formula	space group	case	theory	remark	result	lab value
beta-Mg3As2	P-3m1	-	GGA-PBEsol	doubtful	ε_∞ (isotropic average) 11.11; lattice thermal conductivity at 300 K, averaged over x, y and z 2.242 W/m·K; phonon thermal conductivity perpendicular to the c-axis at 300 K 2.119 W/m·K; c-axis phonon thermal conductivity κ_ph at T = 300 K 2.487 W/m·K; lattice thermal conductivity (κ_xx + κ_yy + κ_zz)/3 at 300 K with one isotope per element 2.253 W/m·K; n_avg (long-wavelength limit, mean over directions) 3.333	-
chalcopyrite zinc silicon arsenide	-	-	r2SCAN meta-GGA	-	largest principal effective mass of holes 0.40 m_e; splitting between the top two valence bands at the VBM 0.14 eV; minimum energy separation to the next conduction band for states near the CBM 0.14 eV; smallest separation ΔE_min to the next band for near-edge hole states 0.06 eV	-
MnLiCsS2	I-4m2, No. 119	-	r2SCAN meta-GGA	-	maximum local moment m_max 4.10 μB; saturation magnetisation μ_0M_s 0.00 T; energy of the lowest non-ferromagnetic order relative to the ferromagnetic state -128 meV per magnetic atom	-
LiMgN	R-3m	-	r2SCAN meta-GGA	-	calculated min. direct gap 1.43 eV	LiMgN (alloy, Fm-3m): band gap = 3.2 eV (photoacoustic spectroscopy)
half-Heusler MgCuSb	F-43m	Cd substituting for Cu, 1 in 8	LAK	-	density of states within about 0.4 eV of the Fermi energy 0.133 states/eV per atom	-
Cs2Tl5Br7	R-3m	-	DD-RSH-CAM with spin-orbit coupling	-	calculated band gap 3.69 eV	-
Bi2LaO4Cl	P4/mmm, No. 123	-	GGA-PBEsol	-	lowest zone-center optical phonon frequency (negative if imaginary) 51.91 cm⁻¹; lattice thermal conductivity at 300 K, averaged over x, y and z 4.561 W/m·K; phonon thermal conductivity perpendicular to the c-axis at 300 K 6.395 W/m·K; c-axis phonon thermal conductivity κ_ph at T = 300 K 0.894 W/m·K; lattice thermal conductivity (κ_xx + κ_yy + κ_zz)/3 at 300 K with one isotope per element 4.576 W/m·K	-
quartz (silica)	P3_121, No. 152	+1% (0001) biaxial strain	mBJ	-	m_e* 0.57 m_e	SiO2 (amorphous): electron mass = 0.5 m_e (film, tunnelling effective mass, thermally grown thin oxide, Fowler-Nordheim tunnelling)
BiSbB2O6	P1, No. 1	-	r2SCAN meta-GGA	-	crystallographic density D_x 5.64 g/cm^3; E_compound − E_competing phases 56 meV/atom; atomisation energy per atom 5.37 eV atom⁻¹	-
WTa3C4	P3m1, No. 156	-	r2SCAN meta-GGA	-	magnetization M 0.00 μ_B/atom	-
calcium bromide chloride	Pmn2_1, No. 31	-	DD-r2SCANH with spin-orbit coupling	-	difference between the lowest direct and fundamental band gaps (E_dir − E_g) in DD-r2SCANH 0.00 eV	-
half-Heusler PtMgSb	-	-	GGA-PBEsol	without LO-TO splitting	highest phonon wavenumber at q = 0 (without LO–TO splitting) 240 cm⁻¹	-
Y3C4Cl2	C2/m, No. 12	-	r2SCAN+rVV10	-	mean plasma frequency ω_p,∥ parallel to the layers 4.39 eV	-
SnAuRbTe3	P4cc, No. 103	-	HSE06 hybrid DFT	-	calculated min. direct gap 1.51 eV	-
zinc-blende GaP	F-43m	-	GGA-PBEsol	-	crystallographic density D_x 4.156 g/cm^3; ⟨d_NN⟩ 2.355 Å; lattice parameter along the a axis 5.439 Å; average Ga-site bond length (4 nearest neighbors) 2.355 Å	density = 4.129 g/cm³ (300 K), a = 5.451 Å (cubic, 300 K)
AuSbTe	P3m1	-	r2SCAN+rVV10	-	magnetization M 0.00 μ_B/atom	-